{"formula": "rhombohedral AlF₃", "xc": "revTPSS", "cell volume per atom [A^3/atom]": 11, "measured": "volume 10.92 Å³/atom (diffraction)"}
{"formula": "VIrGe", "sg": "Pnma", "xc": "DFT (r2SCAN)", "cell volume per atom [A^3/atom]": 15}
{"formula": "LiBaAs", "sg": "P6̄m2", "case": "at a pressure of 0.5 GPa", "xc": "DFT (PBEsol)", "cell volume per atom [A^3/atom]": 26}
{"formula": "rock salt KCl", "case": "at a pressure of 4 GPa", "xc": "DFT-LDA", "cell volume per atom [A^3/atom]": 25, "measured": "KCl (Fm-3m) at ambient pressure: volume 31.15 Å³/atom (diffraction)"}
{"formula": "pyrochlore WO₃", "xc": "DFT (r2SCAN)", "cell volume per atom [A^3/atom]": 17, "measured": "WO3 (P21/c): volume 13.24 Å³/atom (diffraction)"}
{"formula": "Al₃VO₆", "sg": "C2", "xc": "r²SCAN+U", "cell volume per atom [A^3/atom]": 9}
{"formula": "chalcopyrite AgGaS₂", "xc": "DFT (PBE)", "cell volume per atom [A^3/atom]": 22, "measured": "volume 21.30 Å³/atom (diffraction)"}
{"formula": "B1 CaTe", "xc": "DFT (PBEsol)", "cell volume per atom [A^3/atom]": 31, "measured": "volume 31.93 Å³/atom (diffraction)"}
{"formula": "PdBi₂", "sg": "Pa3̄", "xc": "DFT (r2SCAN)", "cell volume per atom [A^3/atom]": 26, "measured": "PdBi2 (I4/mmm): volume 24.46 Å³/atom (diffraction)"}
{"formula": "CdS", "sg": "P6₃mc", "case": "at a pressure of 0.5 GPa", "xc": "DFT (PBE)", "cell volume per atom [A^3/atom]": 26, "measured": "CdS (F-43m) at ambient pressure: volume 24.81 Å³/atom (diffraction)"}
{"formula": "AcSn₂Br₇", "sg": "Pmn2₁", "xc": "r²SCAN+rVV10", "cell volume per atom [A^3/atom]": 33}
{"formula": "CoAlO₃", "sg": "R32", "xc": "r²SCAN+U", "cell volume per atom [A^3/atom]": 8}
{"formula": "TaBeSi", "sg": "P63/mmc", "xc": "DFT (r2SCAN)", "cell volume per atom [A^3/atom]": 13}
{"formula": "Cs₂SrH₂F₂", "sg": "I4/mmm", "xc": "r²SCAN+rVV10", "cell volume per atom [A^3/atom]": 24}
{"formula": "YZr₂B₃", "sg": "Cmcm", "xc": "DFT (r2SCAN)", "cell volume per atom [A^3/atom]": 15}
{"formula": "RbNaZrF6", "sg": "P4/nmm", "xc": "DFT (r2SCAN)", "cell volume per atom [A^3/atom]": 18}